DFT (PBEsol) predicts that BeTe (F-43m) has a calculated smallest direct gap of 3.588 eV. In the lab, it shows a smallest direct gap of 4.1 eV (298 K).
r2SCAN+rVV10 gives B3PS6 (R3) a density of 1.72 g/cm³ and a cohesive energy of 4.45 eV/atom.
DFT (PBEsol) predicts that hcp yttrium ((11-20) in-plane biaxial strain of -0.75%) has a volume of 31.1 Å³/atom. Measurements on unstrained Y (P63/mmc) find a volume of 33.79 Å³/atom (diffraction).
DFT (PBE) gives LaCu2Sn2 (P4/nmm) a density of states within about 0.4 eV of the Fermi level of 0.377 states/eV per atom.
DFT (PBEsol) gives CaRu2P2 (I4/mmm) a net magnetic moment of 0.00 μB/atom.
PBEsol+D3 predicts that zinc-blende cadmium telluride ((001) in-plane biaxial strain of +1.5%) has a lowest optical phonon at the zone centre (negative if imaginary) of 145.0 cm⁻¹.
DFT (PBE) gives La2Cu9Al8 (R-3m) a calculated band gap of 0.00 eV.
phonons alone in r2SCAN, at 300 K predicts that LaPdGe3 (I4mm) has a mean free path of electrons at 300 K in r2SCAN of 11.1 nm.